First-principles data

## monoclinic NiYTe$_2$ [P2/m, #10]
r²SCAN+rVV10 results
mean atomic volume: 26 Å³ per atom

## rhombohedral Y$_3$La$_4$CaTe$_8$ [R-3m, #166]
r²SCAN+rVV10 results
mean atomic volume: 32 Å³ per atom

## monoclinic CdNa$_3$SbSe$_4$ [P2$_1$/c, #14]
r²SCAN+rVV10 results
mean atomic volume: 26 Å³ per atom
observed: volume = 26.24 Å³/atom (293 K, diffraction)

## LaRhSiO [P4/nmm]
DFT-r2SCAN results
mean atomic volume: 18 Å³ per atom

## monoclinic TiSnO$_3$ [P2$_1$/m, #11]
DFT-r2SCAN results
mean atomic volume: 14 Å³ per atom

## orthorhombic Fe$_2$BaO$_4$ [Cmc2$_1$, #36]
DFT-HSE06 results
mean atomic volume: 16 Å³ per atom
observed: volume = 15.40 Å³/atom (diffraction)

## trigonal AgTmP$_2$Se$_6$ [P-31c, #163]
r²SCAN+rVV10 results
mean atomic volume: 25 Å³ per atom

## Nb2WCo4Cu [Pmmm]
DFT-PBEsol results
mean atomic volume: 13 Å³ per atom

## hexagonal Co$_3$Nb$_3$Ge$_2$Si [P-62m, #189]
PET-OMat-S (machine-learned potential) results
mean atomic volume: 14 Å³ per atom

## rhombohedral InGeTe$_3$ [R-3, #148]
rev-vdW-DF2 results
mean atomic volume: 32 Å³ per atom

## cubic Laves phase Co$_2$Zr
DFT-r2SCAN results
mean atomic volume: 14 Å³ per atom
observed: volume = 13.89 Å³/atom (diffraction)

## monoclinic Sn$_2$Zn$_2$SbAs$_3$ [C2, #5]
r²SCAN+rVV10 results
mean atomic volume: 26 Å³ per atom